Computed values

| formula | symmetry | case | method | calculated smallest direct gap [eV] | experimental value |
|---|---|---|---|---|---|
| LiIn2SbTe2 | I-4m2 | - | RS-DDH | 1.087 | - |
| Sr5MgS6 | C2/m | - | HSE06 | 4.032 | - |
| Cd5S4Te(100) surface | I-4m2 | film thickness 8.5 Å | HSE06 | 1.798 | CdS0.8Te0.2 (alloy, wurtzite, P63mc): optical gap = 2.0 eV (film, direct allowed transition, optical transmission) |
| Sn2PtSe6 | C2/m | (001) in-plane biaxial strain of +2% | MGGAC | 1.463 | - |
| Cd5Se3Te2(100) surface | I-4m2 | film thickness 8.8 Å | HSE06 | 1.996 | CdSe0.6Te0.4 (hexagonal, P63mc): band gap = 1.55 eV (film, optical absorption) |
| Mg2SnSiN4 | I-4 | +2% [001] uniaxial strain | HSE06@PBE | 3.623 | - |
| CaTiSiGeO7 | P1 | - | PBEsol | 3.227 | - |
| RbNa2AuO2(010) surface | Pnnm | film thickness 10.1 Å | HISS+SOC | 2.906 | - |
| CsSrCaO6Br | R3 | - | DSH | 5.306 | - |
| Sc5Ga3N8 | P4mm | on the lattice of Sc5Al3N8 | PBEsol | 0.229 | - |
| Rb2Li2SeTe | P4mm | with the lattice vectors of K2Li2SeTe | r2SCAN | 3.170 | - |
| Rb6Au4BrCl | I4/mmm | - | GW (G0W0 from r2SCAN) | 2.495 | - |